Simulation summary

Compound	Space group	System	Functional	Calculated Eg [eV]	observed
LaNiAs	P6_3/mmc	-	rMS-RPBEl	0.00	-
RbSr(CO3)F	P-6m2	-	DFT-HSE06	5.96	-
Pb5Bi2Te8	P-3m1	-	DFT-HSE06	0.99	-
cinnabar-type HgTe	-	biaxially strained by +2% in the (11-20) plane, cell otherwise fixed	DFT-HSE06	1.54	unstrained HgTe (F-43m): band gap 0 eV (a semimetal, at an unstated temperature)
GaSb	P42/mnm	-	DFT-HSE06	0.71	GaSb (sphalerite, F-43m): band gap 0.72 eV
KRhF6	R-3	15 GPa	DFT-PBEsol	0.00	-
Nb2Co3Al3	P4mm	-	DFT-HSE06	0.00	-
CaAg2ZnF8	P-1	-	DFT-HSE06	2.86	-
RbNp2Cl8	P-1	-	DFT-HSE06	0.47	-
TlAsSe2	P2_1/c	-	DFT-r2SCAN	1.30	-
FePd2Cu	I4/mmm	↑↑↓↓	DFT-HSE06	0.00	-
NaTlS2	Pna2_1	-	r2SCANh	2.09	-
HfPdPb	F-43m	-	DFT-PBEsol	0.29	-
Mg2AgAlSe4	I-42m	-	WC	1.72	-
Rb3GdI6	C2	-	r2SCAN+rVV10	2.80	-
CuGa2Te4(101)	I-42m	film thickness 10.3 Å	HISS	0.00	-
Tl4PuO5	I4/m	-	DFT-HSE06	1.75	-
Zn4SiGe3O12	P-1	-	DFT (LDA)	2.30	-
Ag2CdGeSe3Te	Cm	-1% [100] uniaxial strain	DFT-PBEsol	0.00	-
Ag2UF6	P-62m	-	HISS	4.50	-
CBr4	I-42m	-	HSE06+D3	4.28	-
MnFe3	R-3m	-1.2% [0001] uniaxial strain	DFT-PBEsol	0.00	-
TlFe(SO4)2	R-3	-	DFT-HSE06	3.21	-
3R-AgInO2	-	-	DFT-HSE06	1.62	band gap 2.05 eV (3-layer polytype, powder, diffuse reflectance)